DFT results

When La8CuAu2 (C2/m) is calculated with r²SCAN, the bulk modulus is 36 GPa.
We ran r²SCAN on ordered CuAlTe1.5S0.5 (C2, No. 5) and found that its bulk modulus is 62 GPa.
We ran r²SCAN+U on MgTi2(PO4)3 (R-3c, No. 167) and found that its bulk modulus is 136 GPa.
When Nb2SbS2 (P2_1/m, No. 11) is calculated with r²SCAN, the bulk modulus is 74 GPa.
We ran r²SCAN on Ba2NbVC2N2 (Pmma, No. 51) and found that its bulk modulus is 108 GPa.
We ran PET-OMat-S (machine-learned potential) on Sr2Zn2InGa5 (C2) and found that its bulk modulus is 42 GPa.
When Ta4Nb3Pd (P4/mmm, No. 123) is calculated with r²SCAN, the bulk modulus is 197 GPa.
We ran PET-OMat-S (machine-learned potential) on Li2BeSiTe4 (I-4, No. 82) and found that its bulk modulus is 30 GPa.
When Ba3FeNb2O9 (C2/m, No. 12) is calculated with r²SCAN+U, the bulk modulus is 144 GPa.
We ran r²SCAN on YPd8 (I4/mmm, No. 139) and found that its bulk modulus is 159 GPa.
We ran r²SCAN+rVV10 on N2TeS2 (C2/m, No. 12) and found that its bulk modulus is 17 GPa.
When YCuP (P-6m2, No. 187) is calculated with r²SCAN, the bulk modulus is 117 GPa.
We ran r²SCAN on Ca5Mg4Rh4 (I4/m, No. 87) and found that its bulk modulus is 54 GPa.
When Ba2AgZn4Ga3 (P-4m2, No. 115) is calculated with r²SCAN, the bulk modulus is 53 GPa.
When Ba2Ag2Ga3 (C2/m, No. 12) is calculated with r²SCAN, the bulk modulus is 36 GPa.
We ran MACE-MPA-0 (machine-learned potential) on cadmium sulfide (P4_2/mnm, No. 136) and found that its bulk modulus is 50 GPa. In experiments on CdS (P63mc), the bulk modulus is 62 GPa.
We ran PBEsol on NaIn2Ga (P4/mmm, No. 123) and found that its bulk modulus is 37 GPa.
We ran r²SCAN on Mg10Ir19B16 (I-43m, No. 217) and found that its bulk modulus is 213 GPa.
We ran r²SCAN on NaGeB6 (Cmce, No. 64) and found that its bulk modulus is 149 GPa.
We ran r²SCAN on BiGa2IrO8 (Cmmm, No. 65) and found that its bulk modulus is 202 GPa.
We ran r²SCAN+rVV10 on Ag2GeSe2S (Cmc2_1, No. 36) and found that its bulk modulus is 52 GPa.
We ran r²SCAN on Ag3SeF (R3) and found that its bulk modulus is 45 GPa.
When Tl4SnS4 (P21/c) is calculated with r²SCAN+rVV10, the bulk modulus is 26 GPa.
We ran r²SCAN on TlBaPrSc2Se2S4 (Cc, No. 9) and found that its bulk modulus is 49 GPa.
When RuCuNiAl3 (P3m1, No. 156) is calculated with PBEsol, the bulk modulus is 172 GPa.
We ran r²SCAN on Ba2PdPt3Ga4 (P-4m2) and found that its bulk modulus is 88 GPa.
We ran r²SCAN on hexavanadium tridecaoxide (C2/m, No. 12) and found that its bulk modulus is 184 GPa.
We ran r²SCAN on ThCr2Si2-type BaRh2As2 and found that its bulk modulus is 82 GPa.
We ran r²SCAN on Zr4VRu5 (P4/mmm) and found that its bulk modulus is 199 GPa.
When ordered Ba2.5Sr0.5TeO6 (I4_1/a, No. 88) is calculated with r²SCAN+rVV10, the bulk modulus is 94 GPa.
We ran r²SCAN on CrHf14ZrO32 (P1, No. 1) and found that its bulk modulus is 205 GPa.
When ErCoO3 (Pnma) is calculated with r²SCAN+U, the bulk modulus is 229 GPa.